Calculated properties

CaMg (space group Pnma) | optPBE-vdW | formation energy -0.05 eV atom⁻¹
Sr2Mg2Pd (space group C2/c) | r²SCAN | electronic DOS at the Fermi energy 0.62 per eV per atom
ScPaSe4 (space group C2/m) | r²SCAN+rVV10 shifted to the HSE06 gap | calculated blueshift of the absorption onset from the bandgap 0.32 eV | E_onset (direct absorption, α = 10/μm) 2.75 eV | optical absorption coefficient for vertical transitions at a wavelength of 589 nm 0.027 per μm | ideal solar cell efficiency for a 0.5 μm thick absorber with direct absorption only 14.7 %
KPdF6 (space group R-3m) | r²SCAN | volume per atom 14.5 Å³ per atom
K3AsO3Se (space group P2_1/m) | r²SCAN shifted to the HSE06 gap | E_onset (direct absorption, α = 1/μm) 4.23 eV | calculated blueshift of the absorption onset from the bandgap 0.21 eV | E_onset (direct absorption, α = 10/μm) 5.02 eV | optical absorption coefficient for vertical transitions at a wavelength of 589 nm 0.00 per μm | ideal solar cell efficiency for a 0.5 μm thick absorber with direct absorption only 0.0 %
La2PdCu (space group P21/m) | r²SCAN | formation energy -0.49 eV atom⁻¹
Hf3Zn5 (space group Cmcm) | r²SCAN | average atomic basin volume of hafnium from Bader analysis 15.6 Å³ | average atomic basin volume of zinc from Bader analysis 17.6 Å³
Rb2NaMoCl6 (space group Fm-3m) | r²SCAN+U+rVV10 | energy above the hull (EAH) 0.0 meV atom⁻¹ | crystallographic density D_x 3.11 g/cm³
Zn3GaRhO6 (space group R3m), calculated at 300 K | r²SCAN | lattice thermal conductivity 30 W m⁻¹ K⁻¹ | isotopically pure κ_ph 32 W m⁻¹ K⁻¹ | lattice thermal conductivity at a grain size of 100 nm 16 W m⁻¹ K⁻¹ | phonon thermal diffusivity 11 mm²/s | isochoric heat capacity per unit volume 2.83 MJ/(m³ K) | heat-capacity-weighted relative anharmonic linewidth (% of phonon frequency) 1.0
Rb2NpBr4F2 (space group C2/m) | r²SCAN+U | energy separation between the spin-up and spin-down valence band maxima 0.38 eV | energy of the other spin channel's band edge above the conduction band minimum 0.62 eV
beta-Si3N4 (space group P63/m), O on N's site next to a vacancy of N | HSE06 (remark: the host may rearrange around O_N–v_N(-4); O_N–v_N(-4) may not be converged; the host may rearrange around O_N(-3); some electrons of O_N(-3) may be the host's own) | E_b for (O_N-V_N)^4- formed from O_N^3- + V_N^- (> 0 is attractive) 1.01 eV
Pd3Ge (space group Immm) | r²SCAN | nearest-neighbour Pd–Ge distance 2.45 Å
epsilon-Hf3N2, under 4.5 GPa | r²SCAN | lowest zone-center optical phonon frequency (negative if imaginary) 98.41 1/cm
GdPdP (space group P6_3/mmc) | r²SCAN | average atomic basin volume of gadolinium from Bader analysis 16.7 Å³ | average atomic basin volume of palladium from Bader analysis 19.9 Å³ | average atomic basin volume of phosphorus from Bader analysis 20.9 Å³
Tb(CH3ON)2(HCO2)3 (space group C2) | r²SCAN | volume per atom 9.9 Å³ per atom; vs observed: volume 10.11 Å³/atom (293 K, diffraction)
Cu2Al6O5(BO3)4 (space group Cm), calculated at 300 K | r²SCAN | median mean free path Λ of thermal energy carriers 39 nm | median v_g of heat-carrying phonons 4.5 km/s | median lifetime of heat-carrying phonons 9.5 ps
KNaOsCl6 (space group P312), Pb substituting for Na, 1 in 6 | r²SCAN | lattice parameter a 6.803 Å | cell parameter along the c axis 6.554 Å | avg. dopant–NN distance (6 neighbors) 2.870 Å | atomic volume change ΔΩ/Ω_0 1.002 %
(HBr)(Br2) (space group P-1) | r²SCAN+rVV10 | E_coh per atom 1.82 eV atom⁻¹ | crystallographic density D_x 3.80 g/cm³
Mo2C (dimolybdenum carbide) (space group P-31m) | SevenNet-l3i5 (machine-learned potential) | volume per atom 12.6 Å³ per atom
BePbSSe (space group R3m) | PBEsol | elastic tensor component C33 12.26 GPa | elastic tensor component C44 2.87 GPa | Poisson's ratio (Voigt–Reuss–Hill average) 0.271
(100)-oriented Cu5Ge surface (space group C2/m), 15.3 Å thick layer | HSE12s (remark: doubtful: it includes the strain energy of another functional's geometry) | surface energy per unit area 1.24 J/m^2
TiNb4In (space group Cmmm) | r²SCAN | plasma energy ħω_p 4.06 eV | rms electron group velocity at E_F 4.03 ×10⁵ m/s | ρ_0 × λ 12.6 ×10⁻¹⁶ Ω m² | minimum plasma energy ħω_p 3.11 eV | plasma frequency along the direction where it is highest 5.19 eV | product of resistivity and electron mean free path along the most favourable axis 8.03 ×10⁻¹⁶ Ω m²
RbLiCrO4 (space group P31c) | r²SCAN (remark: without LO-TO splitting) | highest phonon wavenumber at q = 0 (without LO–TO splitting) 991 1/cm
Yb2CuGe4O12 (space group P-1), at 300 K | r²SCAN | κ_L ∥ a (within one 100 nm grain) 2.9 W m⁻¹ K⁻¹ | lattice thermal conductivity κ_L of an individual 100 nm crystallite along the b axis 3.1 W m⁻¹ K⁻¹ | c-axis lattice thermal conductivity of a single 100 nm grain 2.9 W m⁻¹ K⁻¹
C14H10Li2O6 (space group P2_1/c) | r²SCAN+rVV10 | elastic constant C44 15.4 GPa | elastic constant C55 7.2 GPa | elastic constant C66 1.9 GPa | elastic constant C15 5.9 GPa | elastic constant C25 -0.4 GPa | elastic constant C35 2.6 GPa
ScMn3Pt12 (space group P4/mmm) | r²SCAN | electronic DOS at the Fermi energy 0.75 per eV per atom
Y3ScRu4 (space group P4/mmm) | r²SCAN | reflectance trough wavelength 430 nm | reflectivity at the dip wavelength 34 %
(0001)-oriented ordered HgSe0.5S0.5 surface (space group P3m1), outermost layer Se, subsurface Hg | r²SCAN+rVV10 | work function φ 6.40 eV
La4AuSn8 (space group Pmm2) | r²SCAN | modulus of rigidity 32.7 GPa | elastic modulus 82.6 GPa | ν 0.26 | crystallographic density D_x 7.48 g/cm³ | bulk modulus 57.1 GPa | A^U 0.67
As2SeTe2 (space group R-3m), on the lattice of Sc2SeTe2 | r²SCAN+rVV10 | incompressibility 28 GPa
Ba3Pt2Au (space group Cmmm) | r²SCAN | elastic constant C44 15.7 GPa | elastic constant C55 14.8 GPa | elastic constant C66 22.1 GPa
Sr2BeSi2O7 (space group P-421m) | r²SCAN | number of electrons in occupied 3p states per Si atom 0.9 | centre of gravity of the occupied Si 3p states with respect to the top of the valence band -3.74 eV | number of electrons in occupied 2p states per O atom 5.2 | centre of gravity of the occupied O 2p states with respect to the top of the valence band -2.13 eV